First-principles data

- BiTeI (F-43m), temperature: 300: Boltzmann equation in r2SCAN+rVV10 average lattice thermal conductivity at 300 K (r2SCAN+rVV10) 0.83 W/m·K, minimum over directions of the lattice thermal conductivity κ_l at 300 K from r2SCAN Boltzmann transport 0.83 W/m·K, max-to-min anisotropy ratio of the phonon thermal conductivity at 300 K from r²SCAN BTE calculations 1.00, average frequency-normalised phonon linewidth at 300 K (Boltzmann transport, r2SCAN) 2.50 %, wave-like tunneling fraction of the lattice thermal conductivity at 300 K from the Boltzmann transport equation with r2SCAN 6.00 %; vs lab value: BiTeI (P3m1): thermal conductivity = 1 W/(m K) (polycrystal, 300 K, less the electrons' part, laser flash with Dulong-Petit heat capacity)
- WTe3O12 (R-3, rhombohedral), temperature: 300: Boltzmann equation in r2SCAN+rVV10 average lattice thermal conductivity at 300 K (r2SCAN+rVV10) 34.52 W/m·K, minimum over directions of the lattice thermal conductivity κ_l at 300 K from r2SCAN Boltzmann transport 29.79 W/m·K, max-to-min anisotropy ratio of the phonon thermal conductivity at 300 K from r²SCAN BTE calculations 1.48, average frequency-normalised phonon linewidth at 300 K (Boltzmann transport, r2SCAN) 0.90 %, wave-like tunneling fraction of the lattice thermal conductivity at 300 K from the Boltzmann transport equation with r2SCAN 2.00 %